Q: What does r²SCAN+rVV10 with HSE06 band edges give for the Mo₂C(010)/BaSiO₃(001) interface (remark: this method failed a lab check: a barrier's change between two metals on one substrate)?
A: The Schottky barrier Φn is 1.59 eV and the Schottky barrier Φp is 4.87 eV.

Task: estimate the r²SCAN, harmonic result for cubic double perovskite barium magnesium tungstate (remark: without LO-TO splitting).
Answer: highest optical phonon frequency at Γ 811 cm⁻¹
When Ba2MgWO6 (Fm-3m) is measured, the highest zone-centre phonon is 813 cm⁻¹ (powder, Raman).

Task: estimate the r²SCAN+SOC result for holes in tetragonal AsFSrZn (P4/nmm) (remark: The undoped crystal's own electrons and holes change the coefficient by 10 μV/K or more up to 10¹⁸ per cm³ at 900 K, and the second set's often at heavier doping and lower temperature too. Those values hang on the gap, and on giving electrons and holes the same relaxation time. r2SCAN usually makes a gap too narrow. HSE06 gives these bands a gap of 1.42 eV).
Answer: thermopower at 900 K for a doping level of 1e+18 cm⁻³ 617 μV K⁻¹, thermopower at 900 K for a doping level of 1e+19 cm⁻³ 502 μV K⁻¹, thermopower at 900 K for a doping level of 1e+20 cm⁻³ 307 μV K⁻¹ and thermopower at 900 K for a doping level of 1e+21 cm⁻³ 123 μV K⁻¹

Q: What does r²SCAN+U+rVV10 give for cubic Cl₆Cs₂MnSn (Fm3̄m)?
A: The ΔHf is -1.80 eV per atom.

Q: What does r²SCAN+SOC give for tetragonal GaLa₅Se₈ (I4̄)?
A: The undoped Seebeck coefficient at 900 K in the density-of-states scattering model is -145 μV K⁻¹.

Q: What does DFT-r2SCAN give for orthorhombic AgScY₂ (Imm2) (remark: metallic, and in good metals electrons carry most of the heat)?
A: The bulk/shear modulus ratio is 1.75, the vl is 4.29 km/s, the vt is 2.44 km/s, the average sound velocity is 2.72 km/s, the Debye temperature is 271 K and the amorphous limit of the lattice thermal conductivity is 0.57 W/m·K.

Q: What does DFT-r2SCAN give for Sm2Rh6BC (Fm-3m) (remark: doubtful: the cell isn't fully relaxed)?
A: The ΔHf is -0.49 eV per atom.

Q: What does DFT-HSE06 give for the point defect Teᵢ in rhombohedral KLaTe₂ (R3̄m) (remark: further charges may be stable)?
A: The (2+/0) level relative to the valence band maximum is 0.26 eV and the (2+/0) level's depth below the conduction band minimum is 1.94 eV.